| formula | symmetry | system | theory | remark | result | lab value |
|---|---|---|---|---|---|---|
| RaCuCmO2(BO3) | P4bm | - | r2SCAN | - | energy above the ground-state hull 0.0 meV/atom; cohesive energy (E_coh) 5.90 eV per atom; ρ 8.87 g/cm³; total magnetic moment 0.00 μB per formula unit; formation energy with SOC -2.608 eV per atom | - |
| C15 HfCo2 | - | - | revPBE | - | formation energy per atom -0.34 eV per atom | formation enthalpy -118.2 kJ/mol (298 K, direct synthesis calorimetry) |
| Y2MnCo3 | P63/mmc | - | r2SCAN | - | interband ε2 at 3 eV 12; interband ε2 at 5 eV 6.0 | - |
| bct Fe3B | - | at a temperature of 600 K | r2SCAN | metallic, and in good metals electrons carry most of the heat; the lattice part leaves out scattering by electrons, so may be too high | κL along a 4.7 W m⁻¹ K⁻¹; κ_lat (b axis) 4.7 W m⁻¹ K⁻¹; lattice part of the thermal conductivity along c 5.4 W m⁻¹ K⁻¹ | - |
| Ca2Au3Al4Ge | P-4m2 | - | r2SCAN | - | occupation n_4p per Ge atom 3.1; centroid of the occupied Ge 4p PDOS (EF = 0) -3.65 eV | - |
| MoCr2 | Fd-3m | - | r2SCAN | - | interband ε2 at 0.5 eV 99; interband ε2 at 0.75 eV 53; interband ε2 at 1 eV 42; interband ε2 at 1.25 eV 43; interband ε2 at 1.5 eV 44; interband ε2 at 2 eV 42 | - |
| CdTe | - | vacancy–Na defect pair (Vac(Te)–Na(Cd)) | HSE06 | - | Eb for Na(Cd)^{-1} + Vac(Te)^{+2} -> (Na(Cd)-Vac(Te))^{+1} (positive means attraction) 0.86 eV; Eb for Na(Cd)^{-1} + Vac(Te)^{0} -> (Na(Cd)-Vac(Te))^{-1} (positive means attraction) 0.57 eV | - |
| Ca3Cu4Zn2 | C2/m | - | r2SCAN | - | intensity reflection coefficient at 450 nm 62 %; intensity reflection coefficient at 550 nm 72 %; intensity reflection coefficient at 633 nm 69 %; intensity reflection coefficient at 650 nm 69 % | - |
| KPrSe2 | R-3m | - | r2SCAN+rVV10 | - | ρ 4.52 g/cm³; energy relative to competing phases -153 meV/atom | - |
| Ba3P2S8 | R-3m | - | r2SCAN+rVV10 | - | E(VB) − E(VB−1) 0.00 eV | - |
| cubic Co2NbSn | - | - | r2SCAN | - | CIE 1976 lightness 81; CIELAB a* (+ red, − green) -4; CIELAB b* (+ yellow, − blue) 1; chroma in the CIE L*a*b* colour space 4 | - |
| SrB2S4 | P21/c | S vacancy, site 4e at 0.37 0.6 0.83 | r2SCAN with HSE06 band edges | further charges may be stable | 300 K emission peak width (FWHM) for capture of a VBM hole by the +1 charge state 0.54 eV | - |
| Sr4TeSe3 | P2/c | - | r2SCAN+rVV10 | - | EFG tensor eigenvalue Vzz for Te 1.42 ×10²¹ V/m²; quadrupole asymmetry parameter for tellurium 0.68 | - |
| Rb2HgNpBr6 | R3 | - | r2SCAN+U | - | Js 0.077 T | - |
| rutile SnO2 | - | N–N defect pair (N(O)–N(O)) | HSE06 | - | double acceptor level (-1/-2) above Ev 2.80 eV; double acceptor level (-1/-2) below Ec 0.04 eV | - |
| Ti2CoCu | P4/mmm | - | r2SCAN | doubtful | mean atomic volume 13.9 Å³/atom | - |
| Rb3Cr3Se5S | Cm | - | PBEsol | - | mean atomic volume 23.3 Å³/atom | - |
| P63mc AlN(10-10) on Fm-3m MgO(100), fit 2 | - | - | r2SCAN+rVV10 with HSE06 band edges | - | valence-band edge of AlN above that of MgO 1.26 eV; conduction-band edge of AlN above that of MgO 0.211 eV | the interface of AlN with MgO: valence band offset 0.2 eV (AlN's edge is the higher, film, XPS), conduction band offset 1.5 eV (MgO's edge is the higher, film, XPS) |
| In2CrF8 | C2/m | - | r2SCAN+U | - | Cr NQCC (absolute value) 24.5 MHz; highest zero-field quadrupole resonance frequency of the Cr nuclei 12.5 MHz | - |
| SrCuTeF | P4/nmm | - | r2SCAN with spin–orbit coupling | - | intrinsic carrier concentration at 900 K 1.7e+15 cm⁻³ | - |
| Ca3Y4S8 | C2/m | - | r2SCAN | - | plasma energy ħω_p 3.54 eV; rms band velocity at the Fermi level 7.11 ×10⁵ m/s; resistivity–mean free path product (ρλ) 28.1 ×10⁻¹⁶ Ω m²; smallest principal plasma frequency 3.20 eV; largest principal value of ωp 3.77 eV; resistivity × MFP along the best axis 25.5 ×10⁻¹⁶ Ω m² | - |
| Ta2Co3Ni3 | Pmmm | - | r2SCAN | - | EFG tensor eigenvalue Vzz for Ta 0.52 ×10²¹ V/m²; quadrupole asymmetry parameter for tantalum 0.93; Ta NQCC (absolute value) 39.9 MHz; highest zero-field quadrupole resonance frequency of the Ta nuclei 7.75 MHz | - |
| Y in place of Ti at the interface of Ti(0001) on 4H-SiC(0001) | - | 0.76×10¹⁴ per cm² | r2SCAN | the contact is strongly strained; an idealized interface; this method failed its lab check on Si and Ge | energy change on moving the impurity from bulk titanium to the interface 0.11 eV | - |
| C16H18O3 | P21 | - | r2SCAN+rVV10 | - | average C Bader charge 0.14 e; average H Bader charge 0.07 e; average O Bader charge -1.17 e | - |